Simulation summary

EAM (force field) predicts that hexagonal Cu3Ag (P6_3/mmc) has an isotropic shear modulus μ (Hill approximation) of 16.80 GPa, an E_Hill of 47.99 GPa, a c11 of 121.1 GPa, a c12 of 107.1 GPa, a c13 of 86.10 GPa and a c33 of 216.3 GPa.
r²SCAN+U+rVV10 gives Cu2O (Cmme) a computed minimum direct band gap of 1.02 eV. Experimentally, Cu2O (cuprite, Pn-3m) has a band gap of 2.17 eV.
DFT (r2SCAN) gives monoclinic BaB2S4 (P2_1/c) (at 300 kelvin) a heat-carrier mean free path (median) of 27 nm, a median group velocity of heat-carrying phonons of 2.2 km/s and a median relaxation time of heat-carrying phonons of 12 ps.
DD-RSH-CAM gives O vacancy in hexagonal La2O3 (P-3m1) (site 2d at 1/3 2/3 0.65) (remark: further charges may be stable) a luminescence band width at 300 K for capture of a hole by the defect with charge +1 of 0.65 eV.